Computed values

crystal & system & measured & functional & volume [Å³/atom] \\
\hline
anti-La2O3-type Mg$_{3}$Sb$_{2}$ & under biaxial strain of +3% in the (0001) plane & unstrained Mg3Sb2 (P-3m1): volume 26.18 Å³/atom (diffraction) & SevenNet-l3i5+D3(BJ) (machine-learned potential) & 26.4 \\